Computed values

Q: What does r2SCAN give for Pt5Ni2Mo (#55)?
A: The formation energy from the elements is -0.2 eV/atom.

Task: estimate the r2SCAN result for Ag2CdGeO4 (I-4).
Answer: formation energy from the elements -1.0 eV/atom

Q: What does rSCAN give for Y4ZnAl3 (P4/mmm) (remark: doubtful: it includes the strain energy of another functional's geometry)?
A: The formation energy from the elements is -0.5 eV/atom.

Task: estimate the r²SCAN+rVV10 result for TiS2I2 (#12).
Answer: formation energy from the elements -0.9 eV/atom

Q: What does vdW-DF2 give for La2ZrS5 (Pnma)?
A: The formation energy from the elements is -2.2 eV/atom.

Q: What does PBEsol give for CuPtTa (#187)?
A: The formation energy from the elements is -0.4 eV/atom.

Q: What does PBEsol give for PdYBa2O6 (#225)?
A: The formation energy from the elements is -2.3 eV/atom.

Q: What does PBEsol give for MnInMgCl6 (#149)?
A: The formation energy from the elements is -1.3 eV/atom.

Task: estimate the PET-OMat-S (machine-learned potential) result for BiSc4Sb3S4 (#107).
Answer: formation energy from the elements -1.2 eV/atom

Q: What does r²SCAN+rVV10 give for C9H12F9OP (#161)?
A: The formation energy from the elements is -0.9 eV/atom.

Q: What does r²SCAN+U give for CaTiO5P (#15)?
A: The formation energy from the elements is -3.1 eV/atom.

Q: What does PBEsol give for HfPbSe3 (#2)?
A: The formation energy from the elements is -0.9 eV/atom.

Q: What does r2SCAN give for IrV2Ta (#131)?
A: The formation energy from the elements is -0.5 eV/atom.

Q: What does r²SCAN+rVV10 give for C9H6CrO3 (#11)?
A: The formation energy from the elements is -0.3 eV/atom.
Experimentally, C9H6CrO3 (P21/m) has a formation enthalpy of -0.2408 eV/atom.

Q: What does r²SCAN+rVV10 give for Th4BiTe3 (#123)?
A: The formation energy from the elements is -1.1 eV/atom.

Q: What does r2SCAN give for Sn2CdSrO6 (#146)?
A: The formation energy from the elements is -2.0 eV/atom.